Formula, Space group, experiment, Theory, Remark, Result
CaCoSi₂O₆ pyroxene, -, -, "HSE06, on the structure from r²SCAN+U", -, electronic permittivity 3.02
CuNiV4O12, C2, -, r²SCAN+U and HSE06, -, electronic permittivity 4.17; ionic permittivity 4.99; refractive index 2.04; birefringence 0.089; reflectance below the gap 0.117; electronic polarisability 28.8 Å³ per formula unit
α-TiNI, -, -, HSE06 hybrid DFT, -, electronic permittivity 8.12; refractive index 2.85; birefringence 0.850; reflectance below the gap 0.231; electronic polarisability 10.5 Å³ per formula unit
15R-SiC, -, "electronic permittivity = 6.52 (15R, in the basal plane, 300 K), refractive index = 2.687 (15R, along c); SiC (15-layer polytype, R3m): size of the birefringence = 0.0474 (doped, at 584 nm, interference fringes in a prism)", r2SCAN meta-GGA, -, electronic permittivity 6.61; ionic permittivity 3.33; refractive index 2.57; birefringence 0.043; reflectance below the gap 0.194; electronic polarisability 3.22 Å³ per formula unit
half-Heusler VCoGe, -, -, r2SCAN meta-GGA, -, electronic permittivity 24.9; ionic permittivity 15.1; refractive index 4.99; birefringence 0.000; reflectance below the gap 0.444; electronic polarisability 8.67 Å³ per formula unit
alpha-Cu₂As₂O₇, -, -, HSE06 hybrid DFT, -, electronic permittivity 3.37; refractive index 1.84; birefringence 0.145; reflectance below the gap 0.087; electronic polarisability 14.6 Å³ per formula unit
Cu2ZnSnS4, Pmn21, Cu2ZnSnS4 (I-4): electronic permittivity = 7.2 (room-temperature ellipsometry), HSE06 hybrid DFT, -, "electronic permittivity 6.50; lowest optical vibration at Γ 58 cm⁻¹; highest vibration at Γ, with the longitudinal shift 376 cm⁻¹"
MoTeSe, R3m, -, r²SCAN and r²SCAN+rVV10, -, electronic permittivity 14.6; ionic permittivity 0.86; refractive index 3.82; birefringence 1.421; reflectance below the gap 0.342; electronic polarisability 13.5 Å³ per formula unit
olivine Mn₂GeS₄, -, -, r²SCAN and HSE06, -, electronic permittivity 6.00; ionic permittivity 6.32; refractive index 2.45; birefringence 0.159; reflectance below the gap 0.177; electronic polarisability 21.1 Å³ per formula unit
SrBiF5, C2/c, -, r2SCAN meta-GGA, has imaginary modes, electronic permittivity 2.82; refractive index 1.68; birefringence 0.023; reflectance below the gap 0.064; electronic polarisability 9.11 Å³ per formula unit; highest polar longitudinal frequency 444 cm-1
CaGa₂Te₄, I422, -, HSE06 hybrid DFT, -, electronic permittivity 8.79; refractive index 2.96; birefringence 0.473; reflectance below the gap 0.246; electronic polarisability 37.3 Å³ per formula unit
Sb₂Te₂Se, R3m, -, r²SCAN and r²SCAN+rVV10, -, electronic permittivity 32.6; ionic permittivity 165; refractive index 5.71; birefringence 1.538; reflectance below the gap 0.492; electronic polarisability 33.5 Å³ per formula unit
Rb₃FeO₃, C2/m, -, HSE06 hybrid DFT, -, electronic permittivity 2.99; refractive index 1.73; birefringence 0.131; reflectance below the gap 0.071; electronic polarisability 13.5 Å³ per formula unit
BaCa2As2, P-3m1, -, r²SCAN and r²SCAN+rVV10, -, electronic permittivity 6.46; ionic permittivity 6.99; refractive index 2.54; birefringence 0.053; reflectance below the gap 0.190; electronic polarisability 25.0 Å³ per formula unit
AlC4N2H4Br3, C2/c, -, r²SCAN and r²SCAN+rVV10, -, electronic permittivity 3.13; ionic permittivity 1.20; refractive index 1.77; birefringence 0.105; reflectance below the gap 0.077; electronic polarisability 20.9 Å³ per formula unit
La₃OsO₇, Cmcm, -, HSE06 hybrid DFT, -, electronic permittivity 4.88; refractive index 2.21; birefringence 0.105; reflectance below the gap 0.142; electronic polarisability 21.6 Å³ per formula unit
CuAsF₅, C2/c, -, HSE06 hybrid DFT, -, electronic permittivity 2.50; refractive index 1.58; birefringence 0.178; reflectance below the gap 0.051; electronic polarisability 7.25 Å³ per formula unit
LiIO₃, P6₃, "electronic permittivity = 3.61 (in the basal plane, measured optical dielectric tensor), refractive index = 1.883 (hexagonal, at 633 nm), size of the birefringence = 0.1406 (α, single crystal, at 1060 nm)", r2SCAN meta-GGA, -, electronic permittivity 3.44; ionic permittivity 4.14; refractive index 1.85; birefringence 0.130; reflectance below the gap 0.090; electronic polarisability 7.15 Å³ per formula unit
Ca₃P₄, Fdd2, -, r2SCAN meta-GGA, -, electronic permittivity 9.52; ionic permittivity 6.63; refractive index 3.09; birefringence 0.437; reflectance below the gap 0.261; electronic polarisability 27.6 Å³ per formula unit
SrGa₂P₂, R-3m, -, r2SCAN meta-GGA, -, electronic permittivity 10.7; ionic permittivity 5.32; refractive index 3.28; birefringence 0.142; reflectance below the gap 0.283; electronic polarisability 20.4 Å³ per formula unit
SrAg2MnV2O8, C2/c, -, r²SCAN+U and HSE06, -, electronic permittivity 4.21; ionic permittivity 8.59; refractive index 2.05; birefringence 0.047; reflectance below the gap 0.119; electronic polarisability 23.3 Å³ per formula unit
YCuSnS₃, Ama2, -, r2SCAN meta-GGA, -, electronic permittivity 8.07; ionic permittivity 11.8; refractive index 2.84; birefringence 0.099; reflectance below the gap 0.230; electronic polarisability 22.2 Å³ per formula unit
Ca₂ZnSb₂, Cmc2₁, -, r²SCAN and r²SCAN+rVV10, -, electronic permittivity 11.1; ionic permittivity 7.37; refractive index 3.33; birefringence 0.078; reflectance below the gap 0.290; electronic polarisability 25.5 Å³ per formula unit
Rb₂PdSe₂, Immm, -, r²SCAN and r²SCAN+rVV10, -, electronic permittivity 5.71; ionic permittivity 2.84; refractive index 2.39; birefringence 1.003; reflectance below the gap 0.168; electronic polarisability 21.0 Å³ per formula unit
Ba₂Fe₂O₅, Imma, -, HSE06 hybrid DFT, -, electronic permittivity 4.75; refractive index 2.18; birefringence 0.043; reflectance below the gap 0.138; electronic polarisability 17.6 Å³ per formula unit
KZn₂(BO₃)Br₂, R32, -, r2SCAN meta-GGA, -, electronic permittivity 2.56; ionic permittivity 2.30; refractive index 1.60; birefringence 0.037; reflectance below the gap 0.053; electronic polarisability 16.5 Å³ per formula unit
Sc₄TiO₄Se₄, C2/m, -, r2SCAN meta-GGA, has imaginary modes, electronic permittivity 14.5; refractive index 3.81; birefringence 2.516; reflectance below the gap 0.342; electronic polarisability 42.0 Å³ per formula unit; highest polar longitudinal frequency 638 cm-1
BaAg2SiSe3S, Cm, -, r²SCAN and r²SCAN+rVV10, has imaginary modes, electronic permittivity 6.41; refractive index 2.53; birefringence 0.232; reflectance below the gap 0.188; electronic polarisability 30.6 Å³ per formula unit; highest polar longitudinal frequency 521 cm-1
Zn₈(NH₂)₈ClF₇, P1, -, r2SCAN meta-GGA, -, "electronic permittivity 2.33; lowest optical vibration at Γ 42 cm⁻¹; highest vibration at Γ, with the longitudinal shift 3538 cm⁻¹; mean frequency of the polar vibrations 169 cm⁻¹"
SnGeVO₆, P4₂nm, -, HSE06 hybrid DFT, -, electronic permittivity 4.92; refractive index 2.22; birefringence 0.111; reflectance below the gap 0.143; electronic polarisability 12.6 Å³ per formula unit
Ga₃AlN₄, Cm, -, r2SCAN meta-GGA, -, electronic permittivity 5.07; ionic permittivity 4.33; refractive index 2.25; birefringence 0.035; reflectance below the gap 0.148; electronic polarisability 12.2 Å³ per formula unit
pyrochlore La₂Ti₂O₇, Fd-3m, -, HSE06 hybrid DFT, -, "electronic permittivity 5.04; lowest optical vibration at Γ -112 cm⁻¹; highest vibration at Γ, with the longitudinal shift 733 cm⁻¹"